Computed values

[DFT-HSE06] AcLiPbS3 (P2_1/m): theoretical energy band gap = 2.72 eV
[DFT-HSE06] Bi2GaIn3 (Pmc2_1): theoretical energy band gap = 0.00 eV
[DFT-r2SCAN] Cs2Te4O9 (cesium tetratellurite) (I-42d): theoretical energy band gap = 3.06 eV
[G0W0 with spin-orbit coupling] LaRhS3 (Pnma): theoretical energy band gap = 1.38 eV
[DFT-PBEsol] SrScCuTe3 (Cmcm), (110) surface, 4.0 Å film: theoretical energy band gap = 0.79 eV
[DFT-r2SCAN] Fe2Ta2Y (I4/mmm): theoretical energy band gap = 0.00 eV
[DFT-HSE06] SrLaMgTaO6 (Pc): theoretical energy band gap = 5.89 eV
[DFT-PBEsol] O3PtSr (R-3), (10-11)-oriented surface, 9.2 Å thick (remark: doubtful: the gap is so narrow that the bands may be crossed or inverted): theoretical energy band gap = 0.14 eV
[B3LYP] BiClCu3O8Se2 francisite: theoretical energy band gap = 3.01 eV
[DFT-HSE06] Cu9In2Ge (P4/mmm), -1% biaxial strain in the (110) plane: theoretical energy band gap = 0.00 eV
[DFT-HSE06] Ba3Ho2O9W (P-3m1) (remark: 4f levels left out): theoretical energy band gap = 3.87 eV
[DFT-HSE06] CeCuRaS3 (Cmcm): theoretical energy band gap = 2.33 eV
[DFT-r2SCAN] Gd3Ni8Al (P63/mmc): theoretical energy band gap = 0.00 eV
[HSE06+D3(BJ)] C10H4Cl5NO2S (P-1), -3% uniaxial strain along [001]: theoretical energy band gap = 3.24 eV
[DFT-PBEsol] Al5Co2Rh2Ru (Cm), (010)-oriented surface, 6.2 Å thick: theoretical energy band gap = 0.00 eV
[BLYP] Fe4InTi6Zn (I4/mmm): theoretical energy band gap = 0.00 eV
[HSEsol] Co2Fe5Ni (R3m), +3.6% (0001) biaxial strain: theoretical energy band gap = 0.00 eV
[DFT (LDA)] GaAl2N3 (I-4m2): theoretical energy band gap = 3.22 eV; vs lab value: GaAl2N3 (alloy, P63mc): band gap = 4.87 eV (film, optical transmittance and reflectance)
[TM] LaNbS4 (I4_1/a): theoretical energy band gap = 1.41 eV
[DFT-HSE06] BaAu2As2 (C2/m): theoretical energy band gap = 0.00 eV
[DFT-HSE06] GaHfNbO6 (P42nm): theoretical energy band gap = 3.83 eV
[DFT-HSE06] Ni2PdSn (Ama2), P = 4 GPa: theoretical energy band gap = 0.00 eV
[DFT-HSE06] C16H18N2O (P-1): theoretical energy band gap = 3.75 eV
[DFT-HSE06] C4H2F2N2O3 (P212121): theoretical energy band gap = 5.02 eV
[DFT-HSE06] Nd2Se5Zr (Pnma) (remark: 4f levels left out): theoretical energy band gap = 1.40 eV
[v2-sregTM] MoTi3 (I4/mmm): theoretical energy band gap = 0.00 eV
[PBEsol+SOC] FeInIr2 (Fm-3m), at the lattice parameters of MgFeIr2: theoretical energy band gap = 0.00 eV
[DFT-HSE06] CmAsS (P2_1/m): theoretical energy band gap = 0.00 eV
[DFT-HSE06] BaInP (P3m1), at the lattice parameters of SrInP: theoretical energy band gap = 0.39 eV
[DD-RSH-CAM+SOC] Lu3NbO7 (Cmcm), at the lattice parameters of La3NbO7: theoretical energy band gap = 5.30 eV; vs lab value: unstrained Lu3NbO7 (alloy, Fm-3m): band gap = 3.8 eV (absorption edge in optical transmission)
[DFT-HSE06] α-CsPbI3 (Pm-3m): theoretical energy band gap = 1.76 eV
[DFT-PBEsol] Ag3Au4Pd (I4/mmm), (100)-oriented surface, 4.0 Å thick: theoretical energy band gap = 0.00 eV